DFT results

C₁₄H₃₂Br₆P₂Se (space group P1̄)
functional: r²SCAN+rVV10
electron density of states mass: 5.9 m_e
effective density of conduction states at 300 K: 3.6e+20 per cm³
distance to the next conduction band: 0.00 eV
hole mass: 27 m_e
hole density of states mass: 12 m_e
effective density of valence states at 300 K: 1e+21 per cm³

BaMg₂Sn₄ (space group Immm)
functional: r2SCAN meta-GGA
mean interband ε2 from 800 to 2500 nm: 13

C₃H₉ClSi (space group P2₁/m), at a pressure of 4 GPa
functional: r²SCAN+D3(BJ)
volume: 8.6 Å³/atom
expt.: C3H9ClSi (P21/m) at ambient pressure: volume 11.72 Å³/atom (157 K, diffraction)

Ca₂IrZn₃Ge₄ (space group P4̄m2)
functional: r2SCAN meta-GGA
plasma frequency: 5.04 eV
rms Fermi velocity: 7.13 ×10⁵ m/s
resistivity times mean free path: 15.3 ×10⁻¹⁶ Ω m²
lowest plasma frequency: 3.51 eV
highest plasma frequency: 5.66 eV
resistivity times mean free path along best axis: 12.8 ×10⁻¹⁶ Ω m²

K₃VO₃S (space group P2₁/m), substitutional samarium impurity at the potassium site, crystallographic site 2e, x/a = 0.72, y/b = 0.25, z/c = 0.22
functional: r²SCAN with HSE06 band edges
remark: further charges may be stable
zero phonon line (hole capture at charge +1): 2.61 eV
relaxation energy (hole capture at charge +1): 0.45 eV
mean phonon energy (hole capture at charge +1): 65 meV
lower bound on the Huang Rhys factor (hole capture at charge +1): 7.0
classical barrier to nonradiative capture (hole capture at charge +1): 2.57 eV
emission peak if radiative (hole capture at charge +1): 2.16 eV

RbLiFe₂Br₈ (space group C2/m)
functional: r²SCAN+U+rVV10 shifted to the HSE06 gap
refractive index at long wavelengths: 1.88
electronic permittivity: 3.52
refractive index at 589 nm: 1.99
birefringence at long wavelengths: 0.029
birefringence at 589 nm: 0.043
Abbe number: 7.7

LaNi2 (space group P6/mmm)
functional: r2SCAN meta-GGA
formation energy: -0.26 eV/atom
expt.: LaNi2 (phase not stated): formation enthalpy -59.9 kJ/mol

RbMgRuCl6 (space group P312)
functional: r²SCAN+rVV10
nearest neighbours (Ru–Cl): 2.37 Å
nearest neighbours (Mg–Cl): 2.49 Å
nearest neighbours (Rb–Cl): 3.23 Å

Rb2WBr4F2 (space group C2/m)
functional: r²SCAN+U+rVV10 shifted to the HSE06 gap
calculated onset above band gap: 1.00 eV
onset of direct absorption at 10 per μm: 3.56 eV
direct absorption at 589 nm: 0.00 per μm
efficiency of an ideal solar cell 0.5 μm thick by direct absorption: 7.5 %

La₄AuIn (space group P2₁/m)
functional: r2SCAN meta-GGA
absorption of a small sphere in water (400 to 700 nm): 20 μm²/μm³
absorption of a small sphere in water (700 to 1350 nm): 4.4 μm²/μm³

Li₁₄P₂O₃N₆ (space group P3̄)
functional: r2SCAN meta-GGA
isochoric specific heat at 298 K: 1.40 J/(g K)

Cs₄SrCl₆ (space group R3̄c)
functional: r²SCAN+rVV10
field gradient Vzz (Sr): -0.116 ×10²¹ V/m²
field gradient's asymmetry (Sr): 0.00
quadrupole coupling size (Sr): 0.854 MHz
highest NQR line (Sr): 0.142 MHz
field gradient Vzz (Cl): 1.17 ×10²¹ V/m²
field gradient's asymmetry (Cl): 0.91

CsAg₂Hg₂F₇ (space group I4/mmm)
functional: r2SCAN meta-GGA
plasma frequency: 0.26 eV
rms Fermi velocity: 1.61 ×10⁵ m/s
lowest plasma frequency: 0.24 eV
highest plasma frequency: 0.27 eV

Lu₂WO₆ (space group P2₁2₁2₁), native tungsten interstitial
functional: HSE06 hybrid DFT
remark: further charges may be stable; From another starting structure this defect rearranged the whole cell, so a lower form exists, its energies are upper limits, and its levels may be wrong
transition level above valence band (+6/+5): 2.03 eV
transition level below conduction band (+6/+5): 2.94 eV
transition level above valence band (+5/+2): 2.73 eV
transition level below conduction band (+5/+2): 2.24 eV
transition level above valence band (+2/+1): 3.34 eV
transition level below conduction band (+2/+1): 1.62 eV

Cu₂CdSiSe₂S₂ (space group C2), substitutional magnesium impurity at the copper site, growth conditions giving the lowest defect formation energy
functional: r²SCAN with HSE06 band edges
formation energy with Fermi level in mid gap: 0.82 eV

V₂W₃Cr₄ (space group P3̄m1)
functional: r2SCAN meta-GGA
log moment slope with log volume: 11.5
hydrostatic bulk modulus: 190 GPa